Simulation summary

DFT-r2SCAN gives C3Hf4MgN2 (R-3m) a cell volume per atom of 12.0 A^3/atom.
r²SCAN+rVV10 predicts that beta-sodium aluminate has a cell volume per atom of 12.2 A^3/atom.
In experiments on MnAs (Pnma), the volume is 16.73 Å³/atom (diffraction). DFT-r2SCAN predicts that manganese arsenide (Fm-3m) has a cell volume per atom of 17.9 A^3/atom.
DFT-PBEsol predicts that CoPd2Si4Ti (Pm) has a cell volume per atom of 13.6 A^3/atom.
PET-OMat-S (machine-learned potential) gives Ge2PbSi7 (R3m) a cell volume per atom of 22.8 A^3/atom.
DFT-r2SCAN gives BaLa2MgS5 (I4/mcm) ([110] axis strained uniaxially by -2%) a cell volume per atom of 24.7 A^3/atom.
PET-OMAD-S (machine-learned potential) predicts that TlSnSbBr6 (P312) has a cell volume per atom of 36.7 A^3/atom.
DFT-r2SCAN predicts that AlNi9Ta2 (P4/mmm) has a cell volume per atom of 11.7 A^3/atom.
r²SCAN+rVV10 gives BiCdClSe2 (C2/m) a cell volume per atom of 26.3 A^3/atom.
Experiment gives AlN (P63mc) a volume of 10.43 Å³/atom (diffraction). vdW-DF-cx gives cubic aluminum nitride (F-43m) a cell volume per atom of 10.6 A^3/atom.
DFT-r2SCAN gives Al5N2P2As (R3m) a cell volume per atom of 16.6 A^3/atom.
DFT-r2SCAN gives Fe2P-type GePd2 a cell volume per atom of 15.1 A^3/atom.
DFT-r2SCAN predicts that Cu4IrTa (F-43m) has a cell volume per atom of 12.6 A^3/atom.
DFT-PBEsol gives Ba10CaLa (I4/mmm) ((100) biaxial strain, ε = -1%) a cell volume per atom of 52.8 A^3/atom.
DFT-r2SCAN gives C4Ta3Ti (Pm-3m) a cell volume per atom of 10.9 A^3/atom.
DFT-r2SCAN gives GeN2Zn2 (P3m1) a cell volume per atom of 13.4 A^3/atom.
DFT-r2SCAN gives La2Zn2Sn (P4/mbm) a cell volume per atom of 25.7 A^3/atom.
MACE-MPA-0 (machine-learned potential) predicts that LiGe2H3O5 (P1) has a cell volume per atom of 12.9 A^3/atom.
DFT-r2SCAN gives Ba4Pd (Pm-3m) a cell volume per atom of 53.4 A^3/atom.
DFT-PBEsol gives B2FeMn3 (Fmm2) ((001) biaxial strain, ε = +1%) a cell volume per atom of 8.5 A^3/atom.
DFT-r2SCAN predicts that Ca2MoO5 (C2) has a cell volume per atom of 15.0 A^3/atom.
DFT-r2SCAN predicts that Hg2SSeTe2Zn2 (Fmm2) has a cell volume per atom of 27.9 A^3/atom.
DFT-PBEsol predicts that lithium iron(III) oxide (I41/amd) (all spins aligned parallel) has a cell volume per atom of 8.1 A^3/atom.
DFT-r2SCAN predicts that Ga6Tb (P4/nbm) has a cell volume per atom of 18.9 A^3/atom.
r²SCAN+rVV10 gives BTe5Y6 (C2/m) a cell volume per atom of 27.6 A^3/atom.
DFT-r2SCAN gives Ga2Pd8Sn (Immm) a cell volume per atom of 15.5 A^3/atom.
r²SCAN+rVV10 gives Cs3KHg2Cl8 (P-3m1) a cell volume per atom of 34.9 A^3/atom.
DFT-r2SCAN gives Ag11Sb3 (Amm2) a cell volume per atom of 19.1 A^3/atom.
DFT-r2SCAN predicts that CaCu4Pd (Cmmm) has a cell volume per atom of 15.3 A^3/atom.
PET-OMAD-S (machine-learned potential) predicts that GaS4Sb3Te2 (Cm) has a cell volume per atom of 31.1 A^3/atom.
DFT-r2SCAN predicts that FeNiSb6 (Pn-3) has a cell volume per atom of 23.5 A^3/atom.
Measurements on Mo4O11 (Pna21) find a volume of 15.03 Å³/atom (diffraction). r²SCAN+U predicts that Mo4O11 (Pc) has a cell volume per atom of 15.1 A^3/atom.